First-principles data

compound, symmetry, case, method, result, measured
lambda-manganese dioxide, -, -, PBE+U, highest magnetic moment on any atom 2.87 μB; saturation magnetization 1.00 T; min(E_non-FM) − E_FM 21 meV per magnetic atom, "MnO2 (rutile, P42/mnm): ordered moment 2.34 μB (for Mn, neutron scattering)"
Ru2LaSi2, I4/mmm, -, PET-OMAD-S (machine-learned potential), elastic stiffness constant C44 67.81 GPa; VRH Poisson's ratio 0.282; isotropic aggregate V_P 5.303 km s⁻¹; transverse elastic wave velocity in the polycrystal 2.922 km s⁻¹; θ_D from the mean sound velocity 374.3 K, "Debye temperature 320 K (polycrystal, calorimetric, low-temperature specific heat)"
Al2ScYN4, P4mm, -, r²SCAN, computed VBM–CBM gap 0.63 eV, -
VSnRbO4, P3, gap: G0W0, the Bethe-Salpeter equation (on r²SCAN's bands), Bethe-Salpeter binding energy E_b of the first singlet exciton 1.365 eV; E(first bright exciton) − E(S_1) 76 meV; energy difference ΔE between the first non-dark singlet state and the lowest singlet state 0.000 meV; total oscillator strength of the lowest bright exciton 1.44 per nm³; polarization-maximized oscillator strength of the lowest bright excitonic transition 2.2 per nm³; exciton singlet–triplet splitting 358.9 meV, -
Zn5Eu, P6/mmm, -, r²SCAN, mass per unit volume 7.57 g cm⁻³; E_coh 1.88 eV atom⁻¹; density of states at the Fermi level 0.47 per eV per atom, -
aluminum metaborate, P21/c, -, r²SCAN+rVV10, total magnetic moment per atom 0.00 μB per atom, -
SrNi2(PO4)2·2H2O, C2/m, -, r²SCAN+U+rVV10, total magnetic moment per atom 0.00 μB per atom, -
CsSn2I5, I4/mcm, -, r²SCAN+rVV10, formation energy -0.86 eV atom⁻¹, -
Mn4Co4BP3, Pm, -, r²SCAN, mass per unit volume 7.11 g cm⁻³; E_compound − E_competing phases 28 meV atom⁻¹; E_coh 4.56 eV atom⁻¹; density of states at the Fermi level 0.39 per eV per atom, -
K2SeBr2Cl4, I4/m, -, r²SCAN+rVV10, mass per unit volume 3.07 g cm⁻³; E_compound − E_competing phases 2 meV atom⁻¹; E_coh 2.67 eV atom⁻¹, -
KCdCO3F, P-6m2, -, HSE, computed VBM–CBM gap 3.84 eV, "optical gap 5.46 eV (powder, UV-vis diffuse reflectance)"
ZnHgS2, R3m, +3% biaxial (0001) strain at constant perpendicular cell length, PBE+D3(BJ), E(ε) − E(0) 15.09 meV atom⁻¹; mean in-plane stress (negative in compression) 3.665 GPa, -
SnGeS4, I41/a, "two-dimensional structure, 2-layer", rev-vdW-DF2, energy of cleavage 0.37 J m⁻², -
NiCu6S7, P3m1, -, r²SCAN, E_compound − E_competing phases 15 meV atom⁻¹; E_coh 3.79 eV atom⁻¹; density of states at the Fermi level 0.61 per eV per atom, -
FeOCl·2H2O, P21, -, GGA-PBE, mass per unit volume 1.64 g cm⁻³; E_compound − E_competing phases 6 meV atom⁻¹; E_coh 3.80 eV atom⁻¹, -
aluminum nitride, -, -1% equibiaxial strain in (0001), PBEsol on HSE06 bands with spin–orbit coupling, "300 K electron mobility averaged over x, y and z 810.9 cm²/(V s); directionally averaged electron mobility in the plane of the applied strain at T = 300 K 909.1 cm²/(V s); electron mobility perpendicular to the strained plane at 300 K 614.4 cm²/(V s); one-third of the trace of the hole mobility tensor at 300 K 47.98 cm²/(V s); mean in-plane hole mobility at 300 K (plane of strain) 19.23 cm²/(V s); hole mobility μ_h normal to the plane of strain at 300 K 105.5 cm²/(V s)", "unstrained AlN (P63mc): electron mobility 426 cm²/(V s), hole mobility 14 cm²/(V s) (298 K)"